First-principles data

Calculations on LaPt2Ni in P4/mmm with PBEsol yield a V/N of 17 Å³ per atom.
With r²SCAN, we obtain for monoclinic ZnAg2Ba2 in C2/m, no. 12 a V/N of 32 Å³ per atom.
Calculations on BaOs4Sb12 in Im-3 with r²SCAN yield a V/N of 24 Å³ per atom.
With SevenNet-l3i5 (machine-learned potential), we obtain for tetragonal Cu2Ag2O3 in I4_1/amd, no. 141 (at 6 GPa) a V/N of 13 Å³ per atom. In the lab, Cu2Ag2O3 (I41/amd) at ambient pressure shows a volume of 13.22 Å³/atom (diffraction).